Computed values

r²SCAN predicts that a Pd₂As/SiGe(110) Schottky contact has a specific interface energy γ_i of -0.05 J/m^2.

r²SCAN predicts that Cs4Sr4AsPBi2 in I4mm has an average volume per atom of 45 A^3/atom.

EAM (force field) predicts that PtAu2 in C2/m (+1.2% uniaxial strain along [100]) has a lowest Γ-point phonon frequency excluding acoustic modes (imaginary reported as negative) of 67.32 cm^-1.

r2SCAN+rVV10 predicts that Al₀.₅₁B₀.₄₉O₁.₅ glass (remark: a learned potential made the glass) has a specific mass of 2.52 g/cc.

HSE06 gives a hydrogen interstitial defect in Cd₄S₅Zn in R3m a (1−/1+) level relative to the valence band maximum of 1.95 eV and a (1−/1+) level's depth below the conduction band minimum of 0.24 eV.

r²SCAN gives the (10-10) surface of Ru5Pt in P-62m (ending in half a plane of RuPt over 2 Ru) a vacuum work function of 4.8 eV.

r2SCAN+rVV10 predicts that C₈H₁₆FeN₄Na₂O₄S₂ in P2₁/c has a mean atoms-in-molecules (AIM) basin volume for S of 10.6 Å³.

r²SCAN predicts that InRuY in P2₁/m has a mean atoms-in-molecules (AIM) basin volume for Y of 15.9 Å³, a mean atoms-in-molecules (AIM) basin volume for Ru of 26.0 Å³ and a mean atoms-in-molecules (AIM) basin volume for In of 21.4 Å³.

r2SCAN+D3(BJ) gives a 2D sheet of BiTe₂ in C2/m (number of layers: 3) a cleavage energy of 0.4 J/m^2.

HSE06 gives IKO₆Sr₂ in P2₁/c a computed electronic band gap of 4.7 eV.

r2SCAN with HSE06 band edges predicts that the OsSn/a-ZrO₂ interface (remark: a learned potential made the glass; doubtful) has a Schottky barrier to the valence band of 3.49 eV.

r2SCAN with HSE06 band edges predicts that a hydrogen interstitial defect in Li₅O₆Re in C2/m (remark: further charges may be stable) has a (0/1+) level relative to the valence band maximum of 2.58 eV and a (0/1+) level's depth below the conduction band minimum of 1.02 eV.

r2SCAN+rVV10 shifted to the HSE06 gap predicts that GeI₆U in C2/m has a computed absorption edge offset above E_g of 0.23 eV, a direct optical absorption onset E_onset at 10 μm⁻¹ of 3.36 eV, a coefficient of direct absorption for 589 nm light of 0.00 per μm and a η_max of an ideal 0.5 μm thick solar cell (direct transitions only) of 10.9 %.

vdW-DF2 predicts that a (10-11)-oriented CaP₂Zn₂ surface in P-3m1 (d_slab = 6.1 Å) has a computed minimum direct band gap of 1.261 eV.

r²SCAN gives LaPd in Cmcm a Drude plasma frequency in the a direction of 4.8 eV, a plasma frequency along the b axis of 4.2 eV and a c-axis plasma frequency of 5.5 eV.

r²SCAN gives AlNi₃Zr₂ in P6₃/mmc a ΔH_f of -0.5 eV atom⁻¹.

r²SCAN gives Sr3Zn3Si in C2/m a Si-site V_zz of 1.13 ×10²¹ V/m² and an EFG asymmetry (Si) of 0.42.

LDA predicts that CrOs3Al2 in Cmmm has a D(E) averaged from about 0.2 eV below to about 0.2 eV above E_F of 0.749 states/eV per atom and a maximum atom-resolved spin moment of 0.000 μ_B.

HSE06 predicts that silver substituting for zinc neighboring lithium substituting for zinc in zinc(II) oxide (remark: Li_Zn probably holds its hole too weakly here) has a binding energy E_b (positive if bound) for (Ag_Zn–Li_Zn)⁰ formed from Ag_Zn¹⁺ + Li_Zn¹⁻ of 0.58 eV, a binding energy E_b (positive if bound) for (Ag_Zn–Li_Zn)¹⁻ formed from Ag_Zn⁰ + Li_Zn¹⁻ of 0.19 eV and a binding energy E_b (positive if bound) for (Ag_Zn–Li_Zn)²⁻ formed from Ag_Zn¹⁻ + Li_Zn¹⁻ of -0.43 eV.

In the lab, unstrained TiTe2 (P-3m1) shows a band gap of 0 eV (metallic, no gap). HSE06+D3(BJ) gives CdI2-type titanium(IV) telluride (+3% shear deformation between [1-100] and [11-20]) a computed electronic band gap of 0.0 eV.

HSE06 predicts that La₂O₆SnSr in R3 (ordered R3 structure with 62% unlike-atom pairs) (remark: doubtful: a label or description may not fit the structure that was computed) has a computed electronic band gap of 5.3 eV.

r²SCAN gives the 99Ru Mössbauer spectrum of Zr6NiRu5 in Immm an average isomer shift relative to Ru metal of 0.00 mm/s.

r²SCAN predicts that LaPt4Ge12 in Im-3 has a reflectance at a wavelength of 450 nm of 53 %, a reflectance at a wavelength of 550 nm of 48 %, a reflectance at a wavelength of 633 nm of 45 % and a reflectance at a wavelength of 650 nm of 44 %.

HSE06 predicts that Br₆MnNaY in P-31c has a max abs(m) in Mn atomic spheres of 4.57 μ_B.

r²SCAN gives Ru₂Ta₃W in P4/mmm an interband imaginary permittivity ε″ at 3 eV of 23 and an interband imaginary permittivity ε″ at 5 eV of 17.

vdW-DF3-opt2 gives cubic perovskite thallium manganese trichloride a C33 of 67.8 GPa, a C44 of 18.0 GPa and a C66 of 18.0 GPa.

r²SCAN predicts that CuNiPtS₄ in Imma has a local magnetic moment on Cu of -0.03 μ_B and a local magnetic moment on Ni of 0.90 μ_B.

In experiments on SnS (Pnma), the shear modulus is 14.5 GPa (ultrasonic pulse echo) and the Young's modulus is 39.6 GPa (ultrasonic pulse echo). r2SCAN+rVV10 gives tin(II) sulfide in P2₁3 a modulus of rigidity (G) of 19 GPa and a modulus of elasticity of 45 GPa.

r²SCAN gives Au₂RhZn₃ in P4/mmm an elastic tensor component C11 of 185 GPa, an elastic tensor component C12 of 135 GPa, an elastic tensor component C13 of 134 GPa, an elastic tensor component C33 of 169 GPa, an elastic tensor component C44 of 57.1 GPa and an elastic tensor component C66 of 67.3 GPa.

r2SCAN+DMFT at 600 K predicts that 3C-BaCrO₃ (double counting: following, bands: r2scan, kelvin: 600) has a proportion of states on the magnetic ions at the poorer edge of the DMFT band gap, defined as 0 if the gap is absent or set by a broad band of 0.00 %.

HSE06 predicts that Ho₂Rb₃Se₆Tb in C2/m (remark: 4f levels left out) has a computed min. direct gap of 3.24 eV.

r2SCAN+U gives CoFe₄MgO₈ in R3m an rms thermal displacement of O atoms parallel to c at 298 K of 0.071 Å and a 298 K rms displacement ⟨u_⊥c²⟩^(1/2) of oxygen atoms of 0.071 Å.